Calculated properties

| formula | space group | case | functional | remark | result | lab value |
|---|---|---|---|---|---|---|
| As₂Fe₂Sr | I4/mmm, No. 139 | - | r2SCAN | - | ratio of bulk modulus to shear modulus 1.88; longitudinal wave speed c_L 4.25 km/s; shear sound velocity 2.37 km/s; mean sound velocity v_m 2.64 km/s; Debye temperature θ_D 290 K; minimum lattice thermal conductivity 0.68 W/m-K | Debye temperature 245 K (in the distorted spin-density-wave phase, from the low-temperature heat capacity, on a single crystal) |
| Hf₂O₁₁Pb₄SeTi₂ | P1, No. 1 | two dopants in close proximity | r2SCAN+rVV10 | doubtful: it includes the strain energy of another functional's geometry | pair binding energy (negative = bound) -1.346 eV | - |
| AlNiPt₂ | I4/mmm, No. 139 | - | r2SCAN | - | ε_2^inter(3 eV) 13; ε_2^inter(5 eV) 5.4 | - |
| umbite-type K₂TiSi₃O₉·H₂O | - | - | r2SCAN | - | n(K 3p) per atom summed over filled states 6.0; occupied K 3p band center relative to the valence band maximum -10.97 eV; n(Ti 3d) per atom summed over filled states 1.9; occupied Ti 3d band center relative to the valence band maximum -2.96 eV; n(H 1s) per atom summed over filled states 0.4; occupied H 1s band center relative to the valence band maximum -6.01 eV | - |
| La2Zn3GaAl4 | P-4m2 | - | r2SCAN | - | resistivity × MFP, worst axis 47.8 ×10⁻¹⁶ Ω m² | - |
| P6/mmm SrPd5(0001) on P6/mmm LaZn5(0001) | - | - | r2SCAN+rVV10 | - | ideal work of separation (W_sep) 4.30 J m⁻²; shortest distance across the interface 2.57 Å; contact potential difference (CPD) 1.31 eV | - |
| plattnerite (O₂Pb) | - | - | r2SCAN | - | phonon free energy at 50 K 55 meV/atom; phonon free energy at 100 K 52 meV/atom; phonon free energy at 200 K 39 meV/atom; phonon free energy at 298 K 17 meV/atom; phonon free energy at 600 K -88 meV/atom; phonon free energy at 1000 K -283 meV/atom | - |
| B2 CsI | - | - | r2SCAN | - | static dielectric constant 7.0 | static permittivity 6.59 |
| MnRbTe₃Y | Cmcm, No. 63 | - | HSE06 | - | calculated minimum direct band gap 2.32 eV; calculated band-gap energy (incl. SOC) 2.02 eV | - |
| Ag₂CaMg₂Sn₂(101̄1) surface | R3̄m, No. 166 | Sn-terminated, with Mg beneath and, on the other side, Ag-terminated, with Ag beneath | r2SCAN | - | mean surface energy γ 0.89 J m⁻²; directionally averaged mean tensile surface stress f 0.7 N/m | - |
| BCaPd₃ | Cmcm, No. 63 | - | r2SCAN | - | free-carrier plasma frequency 3.73 eV; RMS Fermi velocity 4.11 ×10⁵ m/s; ρ_0 × λ 16.0 ×10⁻¹⁶ Ω m²; min. plasma freq. 2.78 eV; max. plasma freq. 4.19 eV; best-axis ρλ 12.3 ×10⁻¹⁶ Ω m² | - |
| Na₂O₆OsRu | P2₁/c, No. 14 | - | r2SCAN | - | average atomic basin volume of sodium from Bader analysis 7.4 Å3; average atomic basin volume of ruthenium from Bader analysis 10.1 Å3; average atomic basin volume of osmium from Bader analysis 10.3 Å3; average atomic basin volume of oxygen from Bader analysis 12.0 Å3 | - |
| melt-quenched amorphous La₂Si₂O₇ | - | tantalum at the lanthanum position | HSE06 | this method missed its lab check; a learned potential made the glass; only 3 of 6 sites gave a value | standard deviation over sites of the vertical charge transition level above the VBM, charge +1 to 0 0.18 eV; standard deviation over sites of the vertical charge transition level above the VBM, charge 0 to -1 0.06 eV | - |
| Mo₈V₃ | C2/m, No. 12 | - | HSE06 | - | DOS near E_F (about ±0.4 eV) 0.432 states/eV per atom | - |
| Pd₆TiY₂ | P6/mmm, No. 191 | - | r2SCAN | doubtful | DOS near E_F (about ±0.2 eV) 0.703 states/eV per atom; maximum site-projected spin moment 0.763 μB | - |
| CuLa₂Mg | P4/mmm, No. 123 | - | r2SCAN | - | shear modulus 16.4 GPa; Young's modulus 43.4 GPa; negative ratio of transverse to axial strain 0.33; theoretical density 5.47 g/cm³; B 41.0 GPa; universal anisotropy index A^U 1.5 | - |